First-principles data

tetradymite Bi2Te2S | r2SCAN+rVV10 | mean Bader basin volume (Bi) 25.3 Å³ | mean Bader basin volume (Te) 41.0 Å³ | mean Bader basin volume (S) 27.0 Å³
ScZr2Ag (space group P4mm) | r²SCAN | mean Bader basin volume (Sc) 14.0 Å³ | mean Bader basin volume (Zr) 23.7 Å³ | mean Bader basin volume (Ag) 25.9 Å³
AlRhRuMn (space group F-43m) | r²SCAN | elastic constant (C11) 337 GPa | elastic constant (C12) 144 GPa | elastic constant (C44) 145 GPa
SrP2 (space group P21/c), N on P's site, site 4e at 0.29 0.63 0.93, in the growth that favours it most | r2SCAN with HSE06 band edges | formation energy with Fermi level at valence band top (charge +1) 1.46 eV | formation energy with Fermi level at valence band top (charge 0) 1.56 eV | formation energy with Fermi level at valence band top (charge -1) 3.29 eV | formation energy with Fermi level at valence band top (charge -2) 4.40 eV
YSc3Pd8Sn4 (space group R-3m) | r²SCAN | interband ε2 (0.5 eV) 57 | interband ε2 (0.75 eV) 34 | interband ε2 (1 eV) 20 | interband ε2 (1.25 eV) 18 | interband ε2 (1.5 eV) 23 | interband ε2 (2 eV) 11
lithium gallium diselenide (space group P-4m2) | r2SCAN50 | calculated band gap 5.0 eV [measured: LiGaSe2 (Pna21): band gap = 3.65 eV (single crystal, 298 K)]
KTaO3 (space group Pm-3m) | r2SCAN + spin-orbit coupling | valence spin splitting 0.00 meV | valence spin splitting coefficient α 0.00 eV Å | conduction split off energy 0.44 eV | conduction spin splitting 0.00 meV | conduction spin splitting coefficient α 0.00 eV Å
Ba3OS2 (space group C2/c) | r2SCAN+rVV10 | electrons per atom (filled shells, Ba 5p) 5.9 | band centre from the valence band top (filled shells, Ba 5p) -11.39 eV | electrons per atom (filled shells, O 2p) 5.4 | band centre from the valence band top (filled shells, O 2p) -1.03 eV | electrons per atom (filled shells, S 3p) 5.4 | band centre from the valence band top (filled shells, S 3p) -0.72 eV
yttrium digermanate (space group C2/m), free carriers (electrons) | HSE06 + spin-orbit coupling | Seebeck coefficient at 300 K (doping 1e+18 per cm³) -391 μV/K | Seebeck coefficient at 300 K (doping 1e+19 per cm³) -202 μV/K | Seebeck coefficient at 300 K (doping 1e+20 per cm³) -63 μV/K
amorphous Al25Hf12.5O62.5, sulfur at the oxygen position (S_O) | HSE (remark: this method missed its lab check; a learned potential made the glass) | standard deviation over sites of the vertical level above valence band (charge +2 to +1) 0.51 eV | standard deviation over sites of the vertical level above valence band (charge +1 to 0) 0.45 eV | standard deviation over sites of the vertical level above valence band (charge 0 to +1) 0.38 eV
Ag2Bi2S3Se (space group C2), on the lattice of Ag2Tl2S3Se | PET-MAD-S 1.6 (machine-learned potential) | lowest optical phonon at the zone centre (negative if imaginary) -41.99 cm⁻¹
LaPd2Au (space group R-3m) | r²SCAN | calculated band gap with spin-orbit coupling 0.00 eV
SnV3 (space group Pm-3n), at 300 K | r²SCAN | frequency below which heat is carried (50%) 75 cm-1 | frequency below which heat is carried (90%) 201 cm-1
IrFeHfSc (space group F-43m) | r²SCAN | states at the Fermi level per eV per atom of its element (Sc 3d) 0.12 | states at the Fermi level per eV per atom of its element (Hf 5d) 0.18 | states at the Fermi level per eV per atom of its element (Fe 3d) 0.41 | states at the Fermi level per eV per atom of its element (Ir 5d) 0.15
CuYbO2 (space group P4/mmm) | r²SCAN | volume 12 Å³/atom
Ni13Mg2Ca3 (space group R-3m) | r²SCAN | shear modulus 60.0 GPa | Young's modulus 154 GPa | Poisson ratio 0.29 | density 6.25 g/cm³ | hydrostatic bulk modulus 121 GPa | universal anisotropy index 0.19
RuSrP (space group P4/nmm) | r2SCAN+rVV10 | mean interband ε2 from 800 to 2500 nm 18
Pb2KIO6 (space group P21/c) | HSE | calculated band gap 4.3 eV
Na5LiNi2C2O14P2 (space group Pm) | HSE | calculated band gap 5.4 eV
Ba2MnSi2O7 (space group P-421m) | HSE | sizes of the largest moments within atomic spheres (Mn) 4.10 μB [measured: ordered moment = 4.1 μB (powder, for Mn, neutron diffraction at 0.53 TN)]
Bi3Pd4MgBa2 (space group P-4m2) | r2SCAN+rVV10 | colour CIELAB (L*) 74 | colour CIELAB (a*) 5 | colour CIELAB (b*) 15 | colour CIELAB (C*) 16
B1 strontium monoxide, +2% biaxial strain in the (110) plane | SCAN | energy relative to the unstrained cell 8.049 meV/atom | mean in-plane stress, positive in tension 3.682 GPa
Ga3In2As2Sb3 (space group R3m), -0.5% biaxial strain in the (10-10) plane | HSE | energy relative to the unstrained cell 0.514 meV/atom | mean in-plane stress, positive in tension -0.612 GPa
ZrAc2N2S2 (space group I4/mmm) | r²SCAN | energy above hull 0.0 meV/atom | cohesive energy 6.18 eV/atom | density 7.38 g/cm³ | formation energy with spin-orbit coupling -2.146 eV/atom